compound; space group; method; volume at 300 K with vibrations by PBEsol [Å³ per atom]; lab value
PrTiN2; Pmmn, No. 59; PBEsol, at 300 K with vibrations; 13.51; -
Hf3B2N2; R-3m; PBEsol, at 300 K with vibrations; 10.81; -
Zr2TaCN2; R3m, No. 160; PBEsol, at 300 K with vibrations; 11.80; -
Nd4Cu3Sb4As4; P-42m, No. 111; PBEsol, at 300 K with vibrations; 22.63; -
Y2Hg3Pb3; Pmmm, No. 47; PBEsol, at 300 K with vibrations; 25.29; -
Ti2BC; Cmcm, No. 63; PBEsol, at 300 K with vibrations; 10.41; -
Cd2(CN2)F2; P2/m, No. 10; PBEsol, at 300 K with vibrations; 14.44; -
Lu3PS3; Pm-3m, No. 221; PBEsol, at 300 K with vibrations; 21.98; -
NaNi2AlO6; C2/m, No. 12; PBEsol, at 300 K with vibrations; 11.64; -
CsCl-type YbZn; -; PBEsol, at 300 K with vibrations; 21.89; volume 23.90 Å³/atom (diffraction)
Ba2Au3Ge5; Ibam, No. 72; PBEsol, at 300 K with vibrations; 22.41; -
BaNi2Ge2; C2/m; PBEsol, at 300 K with vibrations; 20.01; -
Nb5Ga13; Cmmm; PBEsol, at 300 K with vibrations; 15.79; volume 15.99 Å³/atom (diffraction)
TlAl2AsO6; P312, No. 149; PBEsol, at 300 K with vibrations; 14.08; -
WAlB; Cmcm; PBEsol, at 300 K with vibrations; 11.59; -
lithium metaaluminate; I-42d, No. 122; PBEsol, at 300 K with vibrations; 10.31; LiAlO2 (P41212): volume 10.43 Å³/atom (345 K, diffraction)